Calculated properties

rhombohedral Mg₄NiCu₂ (R3̄m) by r²SCAN → calculated band gap 0.00 eV
triclinic Cs₆RbSiAs₇S₁₅ (P1) by an optimally tuned hybrid with spin-orbit coupling → calculated band gap 3.52 eV
Tl2HgSnTe4 (I-42m) by HSE → calculated band gap 0.46 eV
KTl2BrF2 (P21/m) by HSE → calculated band gap 3.49 eV
monoclinic Li₂SiSe₃ (Cc) by DD-r²SCANH+SOC → calculated band gap 4.22 eV
orthorhombic HPN₂ (P2₁2₁2₁), (100)-oriented surface, t_film = 7.0 Å by HISS → calculated band gap 3.53 eV
trigonal K₃Ag₂PbF₉ (P3̄m1) by r²SCAN → calculated band gap 0.00 eV
rhombohedral AgBiSe₂ by HSE → calculated band gap 0.73 eV; vs measured: AgBiSe2 (P-3m1): band gap = 0.6 eV (at an unstated temperature)